Simulation summary

Compound  Space group  Functional  Remark  Highest optical phonon frequency at Γ [cm^-1]  experiment
KLuTe2  P6_3/mmc  MACE-MPA-0 (machine-learned potential)  without LO-TO splitting  152  -
ScV3O6  R3  MACE-MPA-0 (machine-learned potential)  without LO-TO splitting  681  -
CoMgSb  F-43m  hybrid DFT (HSE06)  without LO-TO splitting  266  -
BaLaScZrO6  Pc  DFT (r2SCAN)  without LO-TO splitting  760  -
LiNbO3-type magnesium metasilicate  -  rigid-ion Morse (force field)  without LO-TO splitting  950  MgSiO3 (R-3): highest zone-centre phonon 802 cm⁻¹ (powder, 293 K, Raman spectroscopy)
Hg2Zn3S4Se  Imm2  PET-OMat-S (machine-learned potential)  without LO-TO splitting  290  -
thallium tetrafluoroborate  Pnma  DFT (r2SCAN)  without LO-TO splitting  1145  -
YPt3B2  P6/mmm  hybrid DFT (HSE06)  without LO-TO splitting  546  -